First-principles data

formula	symmetry	system	theory	remark	result	observed
monoclinic GaCuSeS	Cc	at T = 300 K	r²SCAN	-	intragrain lattice thermal conductivity along a for a grain size of 100 nm 3.0 W/(m·K); κ_L ∥ b (within one 100 nm grain) 2.9 W/(m·K); lattice thermal conductivity κ_L of an individual 100 nm crystallite along the c axis 3.2 W/(m·K)	-
tetragonal ZnCoSc2C	P4/mmm	-	r²SCAN	-	colour parameter L* 73; a* coordinate in CIELAB color space -3; color parameter b* -7; C* (CIELAB color) 7	-
Pb3Sn2	Cmcm	-	linear response in PBEsol	-	EPC constant λ 1.29	-
SrCu2Sb2	P4/nmm	-	r²SCAN	-	PDOS(E_F) of strontium 4d orbitals per eV per atom of Sr 0.17; PDOS(E_F) of copper 3d orbitals per eV per atom of Cu 0.13; PDOS(E_F) of antimony 5s orbitals per eV per atom of Sb 0.032; PDOS(E_F) of antimony 5p orbitals per eV per atom of Sb 0.42	-
tetragonal PtNiBaGe2	I-4m2	-	r²SCAN	-	ε_2^inter(0.5 eV) 27; ε_2^inter(0.75 eV) 13; ε_2^inter(1 eV) 14; ε_2^inter(1.25 eV) 21; ε_2^inter(1.5 eV) 26; ε_2^inter(2 eV) 8.6	-
orthorhombic Bi2ZnK4	C2221	-	r2SCAN+rVV10	-	atomic volume 39.8 A^3/atom	volume = 40.82 Å³/atom (293 K, diffraction)
hexagonal Ni3Mo4	P6/mmm	-	BLYP	-	density of states N(E) averaged over approximately E_F ± 0.2 eV 1.139 states/eV per atom	-
tetragonal PuSrGe	P4/nmm	-	r²SCAN	-	absolute local spin moment on Pu including SOC 5.14 μ_B; absolute local spin moment on Ge including SOC 0.18 μ_B; net μ_spin (SOC) 5.87 μB per formula unit	-
orthorhombic RuLu2B6	Pbam	-	r²SCAN	-	net magnetic moment μ 0.00 μB per atom	-
Ba6SrPt	C2/m	-	r²SCAN	-	atomic volume 59.4 A^3/atom	-
alpha-quartz SiO2	-	H_{i}-F_{i} pair	HSE	F_i can rearrange into a lower defect	complex binding energy (isolated defects minus complex) for (F_{i}-H_{i})⁺ from F_{i}⁰ + H_{i}⁺ 0.38 eV; complex binding energy (isolated defects minus complex) for (F_{i}-H_{i})⁰ from F_{i}⁻ + H_{i}⁺ 2.32 eV; complex binding energy (isolated defects minus complex) for (F_{i}-H_{i})²⁻ from F_{i}⁻ + H_{i}⁻ -0.49 eV	-
monoclinic Li6GdB3O9	P21/c	-	r²SCAN	-	net magnetic moment μ 0.00 μB per atom	-
R-3m Bi4Se3(0001) on P63/mmc CrSb(0001)	-	-	r2SCAN+rVV10	-	work of interfacial separation 1.62 J/m²; shortest distance across the interface 2.61 Å; contact potential across the interface 1.18 eV	-
orthorhombic V2Sr3H2O5	Immm	-	r²SCAN	-	root-mean-square displacement of oxygen atoms along a at 298 K 0.091 Å; root-mean-square displacement of oxygen atoms along b at 298 K 0.075 Å; O c-axis RMS displacement at 298 K 0.070 Å; root-mean-square displacement of hydrogen atoms along a at 298 K 0.109 Å; root-mean-square displacement of hydrogen atoms along b at 298 K 0.158 Å; H c-axis RMS displacement at 298 K 0.161 Å	-
trigonal La3N2Se	P-3m1	-	r²SCAN	-	net magnetic moment μ 0.00 μB per atom	-
tetradymite-type Sb2Te2Se	-	-	r2SCAN with spin–orbit coupling	-	SOC-corrected r2SCAN band gap 0.07 eV	band gap = 0.34 eV (296 K, optical transmission)
tetragonal ordered PbSe0.8Te0.2	I4/mmm	He_{i}⁰, supercell of 30 atoms	DSH	-	computed maximum bandgap in the neighbourhood of the Fermi energy 0.539 eV; computed E_LUMO − E_HOMO 0.539 eV	-
hexagonal BiAgYb	P63mc	-	r2SCAN+rVV10	-	elastic modulus c11 97.2 GPa; elastic modulus c12 65.6 GPa; elastic modulus c13 32.8 GPa; elastic modulus c33 73.1 GPa; elastic modulus c44 33.7 GPa	-
PbIn2F4	-	V_{Pb}⁰ in a sheet, supercell of 28 atoms	HISS	doubtful	conduction band minimum below the vacuum level 4.90 eV	-
monoclinic AlInMg5	C2/c	-	r²SCAN	-	atomic volume 22.2 A^3/atom	-
orthorhombic IrSc2YO8	Cmmm	-	r²SCAN	-	elastic modulus c11 304 GPa; elastic modulus c12 41.2 GPa; elastic modulus c13 132 GPa; elastic modulus c22 346 GPa; elastic modulus c23 88.9 GPa; elastic modulus c33 336 GPa	-
orthorhombic AlGaTa	Cmcm	-	r²SCAN	-	PDOS(E_F) of tantalum 5d orbitals per eV per atom of Ta 0.57; PDOS(E_F) of gallium 4s orbitals per eV per atom of Ga 0.014; PDOS(E_F) of gallium 4p orbitals per eV per atom of Ga 0.082; PDOS(E_F) of aluminum 3p orbitals per eV per atom of Al 0.12	-
glassy Ge18Si8.7Ti6.7O66.7	-	-	r2SCAN with HSE06's shift	a learned potential made the glass	computed Tauc band gap 4.918 eV; refractive index at 633 nm 1.681	-
tetragonal BiCo2Y5	I4/mcm	-	r²SCAN	-	DOS at the Fermi level (SOC included) 0.53 per eV per atom	-